r²SCAN+rVV10 run on monoclinic CsRbGeSe₃ in C2/m finished: E_hull = 0.0 meV atom⁻¹, cohesive energy (E_coh) = 3.35 eV per atom, density ρ = 4.15 g/cm^3
r²SCAN with HSE06 band edges run on RbZn(HSeO3)2Cl in P2/c, H vacancy, in the growth that favours it most (remark: further charges may be stable) finished: defect formation energy with E_F halfway between the VBM and CBM = 0.24 eV
MS2 run on spinel CdSc₂S₄ finished: unit cell dimension a = 10.768 Å [observed: a = 10.726 Å (experimental value from ICSD)]
WC run on hexagonal Pd₃Fe in P6₃/mmc finished: net magnetic moment μ = 1.04 Bohr magnetons per atom [observed: Pd3Fe (Cu3Au type, Pm-3m): saturation moment per atom 1 μB (approximate value)]
r²SCAN+SOC run on orthorhombic CaFeB₄ in Cmmm finished: μ_orb of Fe (spins ∥ c) = 0.044 Bohr magnetons
r2SCAN run on cubic PdAl₂ in Fm-3m, (110) face, top layer PdAl₂, then PdAl₂ finished: mean in-plane tensile surface stress = 0.4 N/m
r2SCAN run on CaCoZn11 in C2/m finished: net magnetic moment μ = 0.00 Bohr magnetons per atom
r²SCAN+rVV10 run on orthorhombic Y₃AlS in Pnma finished: electric field gradient (EFG) V_zz at aluminum nuclei = 2.62 ×10²¹ V/m², asymmetry parameter of the electric field gradient at Al = 0.51, size of the Al NMR quadrupolar coupling C_Q = 9.28 MHz, highest-frequency Al NQR line = 2.66 MHz, electric field gradient (EFG) V_zz at sulfur nuclei = 0.70 ×10²¹ V/m², asymmetry parameter of the electric field gradient at S = 0.62
r²SCAN+rVV10 run on La2SbTe in R-3m finished: incompressibility = 59 GPa
r²SCAN+rVV10 run on orthorhombic Cl in Cmce finished: incompressibility = 12 GPa [observed: bulk modulus 13.1 GPa (solid)]
r²SCAN+rVV10 run on hexagonal NaO(10-10) with a NaCl-type TbAs(100) overlayer (remark: this method failed a lab check: work of separation) finished: W_sep = 0.993 J m-2
r2SCAN run on La2O2S in P63/mmc finished: E_hull = 29 meV atom⁻¹, cohesive energy (E_coh) = 6.73 eV per atom, density ρ = 5.68 g/cm^3 [observed: La2O2S (hexagonal, P-3m1): density 5.81 g/cm³]
r2SCAN run on hexagonal HfTa₆Sn₆ in P6/mmm finished: worst-axis ρ_0λ = 33.8 ×10⁻¹⁶ Ω m²
r2SCAN run on monoclinic Ge₂STe in P2₁/m, (110) face, 6.6-Å-thick slab finished: surface formation energy = 0.15 J m-2
PBEsol+SOC run on tetragonal CoPt₄Zn in P4/mmm finished: mean density of states in a window of roughly ±0.2 eV centred on E_F = 0.807 states/eV per atom, max. atomic spin moment m_s = 1.896 Bohr magnetons, largest orbital moment magnitude on any atom = 0.058 Bohr magnetons
PBEsol run on tetragonal Zr₆WPd in I4/mmm, constrained to the Nb₆WPd lattice finished: computed energy gap = 0.00 eV
r2SCAN run on hcp Hf in P6₃/mmc finished: volume per atom = 22.2 Å^3/atom [observed: volume 22.38 Å³/atom (diffraction)]
r2SCAN run on rhombohedral NaGeCl₃ in R3c, ε_biax = +2.25% in the (0001) plane, all other strains zero finished: strain-induced change in total energy = 1.616 meV atom⁻¹, average in-plane normal stress (+ tensile, − compressive) = 0.362 GPa
a dielectric-dependent hybrid+SOC run on BaTiO₃/KNbO₃ heterojunction, coherently strained to (001)-oriented SrTiO₃ finished: computed band gap of BaTiO₃ = 3.203 eV, computed band gap of KNbO₃ = 2.983 eV
PBEsol run on tetragonal MgTiTa in P4/nmm finished: volume per atom = 18.9 Å^3/atom
r2SCAN run on Hg2CuTi-type Ti₂CoAl (remark: doubtful) finished: mean density of states in a window of roughly ±0.2 eV centred on E_F = 0.738 states/eV per atom, mean carrier speed at the Fermi energy = 1.754 10⁵ m/s, spin polarization P close to the Fermi level = 93.01 %, max. atomic spin moment m_s = 1.384 Bohr magnetons
r2SCAN run on tetragonal BaSrCaAg in P4mm finished: mean Bader atomic volume of barium = 38.8 Å³, mean Bader atomic volume of strontium = 47.2 Å³, mean Bader atomic volume of calcium = 33.6 Å³, mean Bader atomic volume of silver = 45.5 Å³
vdW-DF-cx run on hexagonal ReIr₃ in P6₃/mmc (remark: doubtful) finished: mean density of states in a window of roughly ±0.2 eV centred on E_F = 0.801 states/eV per atom
HSE06 run on tetragonal K₄GaBr₅ in I4 finished: unit cell dimension a = 10.45 Å, c-axis length = 6.640 Å, density ρ = 2.868 g/cm^3, mean nearest-neighbour (NN) spacing = 3.192 Å